DFT (LDA) run on TaNbVWTe8 (Cm) finished: theoretical band gap = 0.00 eV
DFT (r2SCAN) run on tetragonal ZrNiBN (P4/nmm) finished: electrons per atom (filled shells, N 2p) = 4.1, band centre from the Fermi level (filled shells, N 2p) = -5.70 eV
DFT (r2SCAN) run on tetragonal BaCa2Zn (P4/mmm) finished: plasma frequency = 2.92 eV, rms Fermi velocity = 4.37 ×10⁵ m/s, resistivity times mean free path = 27.7 ×10⁻¹⁶ Ω m², lowest plasma frequency = 1.25 eV, highest plasma frequency = 3.46 eV, resistivity times mean free path along best axis = 20.1 ×10⁻¹⁶ Ω m²
DFT (r2SCAN) run on Mg2CdHgSe4 (Pm) finished: lattice constant a = 7.337 Å, lattice constant b = 4.436 Å, lattice constant c = 7.375 Å, density = 4.873 g/cm³, mean distance to the nearest neighbour = 2.594 Å, β of the conventional cell = 105.9 °
DFT (r2SCAN) run on YCu8Al4 (I4/mmm) finished: field gradient Vzz (Y) = 2.25 ×10²¹ V/m², field gradient's asymmetry (Y) = 0.00, field gradient Vzz (Al) = -1.05 ×10²¹ V/m², field gradient's asymmetry (Al) = 0.34, quadrupole coupling size (Al) = 3.72 MHz, highest NQR line (Al) = 1.09 MHz
r²SCAN+rVV10 run on tetragonal Cs2MgGeTe4 (I-42m) finished: field gradient Vzz (Te) = 55.3 ×10²¹ V/m², field gradient's asymmetry (Te) = 0.29
HSEsol run on triclinic NaBa15Sn8Te24 (P1) finished: volume = 38.8 Å³/atom
DFT-PBEsol run on trigonal Hf2ZrC2N (P-3m1), (11-20) facet, 8.1 Å film finished: work function = 3.41 eV
r²SCAN with HSE06 band edges run on monoclinic Sr2TiO(PO4)2 (Cc), Nb_Ti (remark: further charges may be stable) finished: zero phonon line (hole capture at charge 0) = 3.63 eV, relaxation energy (hole capture at charge 0) = 0.85 eV, mean phonon energy (hole capture at charge 0) = 96 meV, lower bound on the Huang Rhys factor (hole capture at charge 0) = 8.8, emission peak if radiative (hole capture at charge 0) = 2.78 eV
DFT (r2SCAN) run on Ca2IrSi2 (P4/mbm) finished: states at the Fermi level = 0.31 per eV per atom
DFT (r2SCAN) run on orthorhombic Cd7Ga3Sb3S7 (Pmm2) finished: shear modulus = 21 GPa, Young's modulus = 57 GPa
DFT (r2SCAN) run on orthorhombic Li2O2 (Immm) finished: theoretical least direct gap = 3.00 eV [expt.: Li2O2 (P63/mmc): optical gap 3.0 eV (powder, 295 K, UV/Vis diffuse reflectance)]
r²SCAN+rVV10 run on tetragonal Sr3Bi2 (I-42d) finished: energy above hull = 16 meV/atom, cohesive energy = 3.28 eV/atom, density = 5.74 g/cm³, formation energy with spin-orbit coupling = -1.082 eV/atom
DFT (r2SCAN) run on trigonal LaSnSbO6 (P312) finished: vibrational free energy (50 K) = 66 meV/atom, vibrational free energy (100 K) = 65 meV/atom, vibrational free energy (200 K) = 55 meV/atom, vibrational free energy (298 K) = 38 meV/atom, vibrational free energy (600 K) = -50 meV/atom, vibrational free energy (1000 K) = -221 meV/atom
r²SCAN+rVV10 run on tetragonal KLi2AgI4 (I-42m) finished: electrons per atom (filled shells, K 3p) = 6.0, band centre from the valence band top (filled shells, K 3p) = -12.99 eV, electrons per atom (filled shells, Ag 4d) = 10, band centre from the valence band top (filled shells, Ag 4d) = -2.31 eV, electrons per atom (filled shells, I 5p) = 5.6, band centre from the valence band top (filled shells, I 5p) = -1.57 eV
DFT (r2SCAN) run on RuSbAs (Pmn21) finished: elastic constant (C11) = 233 GPa, elastic constant (C12) = 93.1 GPa, elastic constant (C13) = 37.9 GPa, elastic constant (C22) = 278 GPa, elastic constant (C23) = 94.0 GPa, elastic constant (C33) = 335 GPa